| Crystal | Space group | Method | Result | lab value |
|---|---|---|---|---|
| BaCu2SnSe4 | Ama2 | r²SCAN+rVV10 | phonon cutoff frequency 248 cm-1; highest zone-centre LO frequency 248 cm-1; average phonon frequency 126 cm-1; Debye temperature from the mean phonon frequency 243 K; widest gap in the phonon density of states 16 cm-1; ZPE 23.5 meV per atom | Debye temperature 219.4 K (polycrystal, calorimetric, T^3 term of low-temperature heat capacity) |
| Sr4Ta2O9 | P-3c1 | r²SCAN | phonon cutoff frequency 758 cm-1; average phonon frequency 311 cm-1; Debye temperature from the mean phonon frequency 598 K; widest gap in the phonon density of states 14 cm-1; ZPE 57.9 meV per atom; heat capacity per unit mass at constant volume and 298 K 0.352 J/(g K) | - |